Computed values

Calculations on Ba3Rh2O7 (I4/mmm) with r2SCAN yield an E_above_hull of 50 meV atom⁻¹, an E_coh of 5.07 eV per atom, a N(EF) of 0.48 per eV per atom, an unrenormalised electronic heat capacity coefficient of 13.6 mJ/(mol K²) and a crystal density of 7.05 g cm⁻³.
With r2SCAN+rVV10, we obtain for BiSn4Se7 (Cm) an E_above_hull of 44 meV atom⁻¹, an E_coh of 3.36 eV per atom, a N(EF) of 0.38 per eV per atom, an unrenormalised electronic heat capacity coefficient of 10.7 mJ/(mol K²), a crystal density of 6.23 g cm⁻³ and a heat of formation with spin-orbit effects included of -0.388 eV per atom.
With r2SCAN, we obtain for AgAlMg2 (#63) an E_above_hull of 16 meV atom⁻¹, an E_coh of 2.59 eV per atom, a N(EF) of 0.27 per eV per atom, an unrenormalised electronic heat capacity coefficient of 2.60 mJ/(mol K²) and a crystal density of 4.03 g cm⁻³.
With r2SCAN+U, we obtain for SrFe4Cm3O12 (#6) an E_above_hull of 16 meV atom⁻¹, a N(EF) of 0.16 per eV per atom, an unrenormalised electronic heat capacity coefficient of 0.46 ×10⁻⁴ k_B/K per atom, a crystal density of 8.78 g cm⁻³, a net magnetic moment of 6.97 μB per formula unit and a heat of formation with spin-orbit effects included of -2.571 eV per atom.
Calculations on CuGaHg2Se4 (#121) with r2SCAN+rVV10 yield an E_above_hull of 24 meV atom⁻¹, an E_coh of 2.81 eV per atom, a N(EF) of 0.003 per eV per atom, an unrenormalised electronic heat capacity coefficient of 0.064 mJ/(mol K²), a crystal density of 7.05 g cm⁻³ and a heat of formation with spin-orbit effects included of -0.389 eV per atom.
Calculations on Cu5Ge (#65) with r2SCAN yield an E_above_hull of 18 meV atom⁻¹, an E_coh of 3.87 eV per atom, a N(EF) of 0.29 per eV per atom, an unrenormalised electronic heat capacity coefficient of 4.08 mJ/(mol K²) and a crystal density of 8.98 g cm⁻³.
With r2SCAN, we obtain for Ti2WAl (P4/mmm) an E_above_hull of 0.0 meV atom⁻¹, an E_coh of 5.53 eV per atom, a N(EF) of 0.53 per eV per atom, an unrenormalised electronic heat capacity coefficient of 5.04 mJ/(mol K²), a crystal density of 7.90 g cm⁻³ and a heat of formation with spin-orbit effects included of -0.283 eV per atom.
With r2SCAN, we obtain for Mo6S4Se4Y (#1) an E_above_hull of 0.0 meV atom⁻¹, an E_coh of 4.95 eV per atom, a N(EF) of 0.50 per eV per atom, an unrenormalised electronic heat capacity coefficient of 17.8 mJ/(mol K²) and a crystal density of 6.20 g cm⁻³.
With r2SCAN, we obtain for MnP-type rhodium monogermanide (RhGe) an E_above_hull of 0.0 meV atom⁻¹, an E_coh of 5.22 eV per atom, a N(EF) of 0.46 per eV per atom, an unrenormalised electronic heat capacity coefficient of 2.18 mJ/(mol K²) and a crystal density of 9.65 g cm⁻³. Measurements on it find a Sommerfeld coefficient of 3.54 mJ/(mol K²) (below 6 K, from the heat capacity, on a polycrystal) and a density of 9.7 g/cm³ (experimental, not X-ray).
With r2SCAN, we obtain for MnNi2Rh (#119) an E_above_hull of 59 meV atom⁻¹, an E_coh of 4.65 eV per atom, a N(EF) of 1.01 per eV per atom, an unrenormalised electronic heat capacity coefficient of 9.52 mJ/(mol K²) and a crystal density of 9.47 g cm⁻³.
With r2SCAN, we obtain for As2CuLi2 (#12) an E_above_hull of 7 meV atom⁻¹, an E_coh of 3.04 eV per atom, a N(EF) of 0.23 per eV per atom, an unrenormalised electronic heat capacity coefficient of 2.70 mJ/(mol K²) and a crystal density of 4.55 g cm⁻³.
With r2SCAN, we obtain for Au8In2Sn (#71) an E_above_hull of 36 meV atom⁻¹, an E_coh of 3.32 eV per atom, a N(EF) of 0.28 per eV per atom, an unrenormalised electronic heat capacity coefficient of 7.4 mJ/(mol K²), a crystal density of 14.85 g cm⁻³ and a heat of formation with spin-orbit effects included of -0.093 eV per atom.